{"compound": "SbSeS", "space_group": "R3m", "method": "linear response in PBEsol", "electron-phonon coupling parameter λel-ph": 1.06}
{"compound": "LiScIrAl", "space_group": "F-43m", "method": "linear response in PBEsol", "electron-phonon coupling parameter λel-ph": 0.42}
{"compound": "Heusler ScPd2Sn", "space_group": "Fm-3m", "method": "linear response in PBEsol", "electron-phonon coupling parameter λel-ph": 0.74, "measured": "electron–phonon coupling constant = 0.52 (polycrystal, by McMillan's formula, inverted McMillan formula from Tc and the Debye temperature)"}
{"compound": "Zr2NbCN2", "space_group": "I4/mmm", "method": "linear response in PBEsol", "electron-phonon coupling parameter λel-ph": 0.62}
{"compound": "Ti6PtGe (titanium platinum germanide)", "space_group": "Pm-3", "method": "linear response in PBEsol", "electron-phonon coupling parameter λel-ph": 0.58}
{"compound": "CaIrSb (calcium iridium antimonide)", "space_group": "F-43m", "method": "linear response in r2SCAN", "electron-phonon coupling parameter λel-ph": 1.14}
{"compound": "Zr-Ru-Pb compound Zr6RuPb2", "space_group": "P-62m", "method": "linear response in PBEsol", "electron-phonon coupling parameter λel-ph": 0.88}
{"compound": "fluorite-type PtIn2", "method": "linear response in PBEsol", "electron-phonon coupling parameter λel-ph": 0.32}
{"compound": "CaMgRhH6 (calcium magnesium rhodium hydride)", "space_group": "F-43m", "method": "linear response in r2SCAN", "electron-phonon coupling parameter λel-ph": 1.35}
{"compound": "LiGaAl", "space_group": "Cmmm", "method": "linear response in PBEsol", "electron-phonon coupling parameter λel-ph": 0.51}
{"compound": "Zr-Re-Tc compound Zr2ReTc3", "space_group": "P63/mmc", "method": "linear response in r2SCAN", "electron-phonon coupling parameter λel-ph": 1.15}